Computed values

| Crystal | Space group | Case | Method | Remark | Mean atomic volume [Å^3/atom] | measured |
|---|---|---|---|---|---|---|
| YInRu2O7 | Imma, orthorhombic | - | PET-OMat-S (machine-learned potential) | not the ground state | 11.9 | - |
| CaZn2AlGa | F222, orthorhombic | - | r2SCAN meta-GGA | - | 18.8 | - |
| RbBa2TlI6 | R3, rhombohedral | - | r2SCAN+SOC | - | 53.9 | - |
| Li2AlIrO4 | P2/m, monoclinic | - | r2SCAN meta-GGA | - | 8.9 | - |
| C21H18O | P-1, triclinic | - | r2SCAN+rVV10 | - | 9.1 | - |
| Ni3Zn2Al | Cmmm, orthorhombic | - | PET-OMat-S (machine-learned potential) | - | 12.0 | - |
| CaCuTi(PO4)3 | R3c, rhombohedral | - | r2SCAN meta-GGA | - | 12.6 | - |
| C20H32O2Si4 | P-1, triclinic | - | r2SCAN+rVV10 | - | 9.5 | - |
| Sr2AgAu4Sb3 | P-4m2, tetragonal | - | vdW-DF-cx | - | 24.3 | - |
| γ-InSe | - | - | PET-OMAD-S+D3(BJ) (machine-learned potential) | - | 27.3 | - |
| NaBa2O | Cmme | - | r2SCAN+rVV10 | - | 44.4 | - |
| Si5C3 | P-4m2, tetragonal | at 3 gigapascals | r2SCAN meta-GGA | - | 11.8 | - |
| Y3CuZn3 | C2/m, monoclinic | - | r2SCAN meta-GGA | - | 21.4 | - |
| Ni3Se4 | R-3m, rhombohedral | - | vdW-DF2 | - | 20.1 | Ni3Se4 (C2/m): volume = 16.79 Å³/atom (diffraction) |
| Mg2Zn | Pnma, orthorhombic | - | r2SCAN meta-GGA | - | 19.1 | - |
| NbP4O12 | C2/c | - | r2SCAN meta-GGA | - | 13.2 | - |